Calculated properties

r2SCAN+U gives orthorhombic VCu4O4 (Immm) a largest atomic moment of 0.88 μB, a magnetisation of 0.00 T and a lead of parallel spins over the best other order of -27 meV per magnetic atom.
PBEsol gives tetragonal Ti4CrFeC4H2 (P4mm) a largest atomic moment of 1.02 μB, a magnetisation of 0.06 T, a size of the spin polarisation at Fermi level of 5 % and a lead of parallel spins over the best other order of -5 meV per magnetic atom.
r2SCAN+rVV10 predicts that tetragonal RuO2 (I4/m) has a largest atomic moment of 0.78 μB, a magnetisation of 0.00 T, a size of the spin polarisation at Fermi level of 0.00 % and a lead of parallel spins over the best other order of -57 meV per magnetic atom.
r2SCAN gives tetragonal Sn4Co7Zr4 (I-42m) (remark: the magnetic order is undecided) a largest atomic moment of 1.40 μB, a magnetisation of 0.32 T, a size of the spin polarisation at Fermi level of 0.00 % and a lead of parallel spins over the best other order of 1 meV per magnetic atom.
r2SCAN gives SrAgAl (P63/mmc) a largest atomic moment of 0.08 μB, a magnetisation of 0.00 T, a size of the spin polarisation at Fermi level of 0.00 % and a lead of parallel spins over the best other order of -16 meV per magnetic atom.
r2SCAN gives orthorhombic ReUB4 (Pmmm) a largest atomic moment of 2.16 μB, a magnetisation of 0.00 T, a size of the spin polarisation at Fermi level of 0.00 % and a lead of parallel spins over the best other order of -48 meV per magnetic atom.
r2SCAN gives tetragonal CoFe2Ge (P4/mmm) a largest atomic moment of 2.88 μB, a magnetisation of 1.73 T, a size of the spin polarisation at Fermi level of 45 % and a lead of parallel spins over the best other order of 67.2 meV per magnetic atom. Experimentally, CoFe2Ge (F-43m) has a saturation moment per atom of 1.25 μB (polycrystal, 5 K, SQUID magnetometry at 5 T).
r2SCAN+rVV10 predicts that rhombohedral MnZnF6 (R-3) has a largest atomic moment of 2.44 μB, a magnetisation of 0.39 T and a lead of parallel spins over the best other order of 1 meV per magnetic atom. Experiment gives MnZnF6 (R-3) a saturation moment per atom of 0.359 μB (LiSbF6 type, 4.2 K, magnetization vs 1/H).